Calculated properties

AuIn2Bi (R-3m) by r2SCAN+rVV10 → volume 26 Å3/atom
cubic NbZr6N8 (P4_332, No. 212) by DFT (r2SCAN) → volume 12 Å3/atom
rhombohedral IrLaAs2 (R-3m, No. 166) by DFT-PBEsol → volume 20 Å3/atom
triclinic IrLu6Br10 (P-1, No. 2) by r2SCAN+rVV10 → volume 29 Å3/atom
monoclinic NiK2F2Br2 (C2/m, No. 12) by DFT (r2SCAN) → volume 22 Å3/atom
orthorhombic Al3Ga2Sc3P8 (Cmm2, No. 35) by DFT (r2SCAN) → volume 22 Å3/atom
tetragonal Be2SrN2 (I4/mcm, No. 140) by SG4 → volume 12 Å3/atom [expt.: volume 11.93 Å³/atom (diffraction)]
γ''-Ni3Nb by PET-OMat-S (machine-learned potential) → volume 12 Å3/atom [expt.: volume 12.14 Å³/atom (diffraction)]
orthorhombic PtCo (Pmma, No. 51) by DFT-PBEsol → volume 13 Å3/atom [expt.: PtCo (P4/mmm): volume 13.34 Å³/atom (diffraction)]
trigonal Al2NiLa3O9 (P321, No. 150) by r2SCAN+U → volume 11 Å3/atom
monoclinic Cu2Y2Te3S (Cm, No. 8) by DFT-PBEsol → volume 25 Å3/atom
trigonal GeS2 (P-3c1, No. 165) by r2SCAN+D4 → volume 21 Å3/atom [expt.: GeS2 (I-42d): volume 22.88 Å³/atom (diffraction)]
trigonal PuMnPbO6 (P-31c, No. 163) by DFT (r2SCAN) → volume 14 Å3/atom
PbYbF5 (C2/c) by DFT (r2SCAN) → volume 14 Å3/atom
MgCd4S4Te (R3m), -1.2% uniaxial strain along [0001] by DFT (r2SCAN) → volume 26 Å3/atom
Cl (Fmmm), at 2 GPa by vdW-DF3-opt2 → volume 24 Å3/atom [expt.: Cl (Cmce) at ambient pressure: volume 29.05 Å³/atom (diffraction)]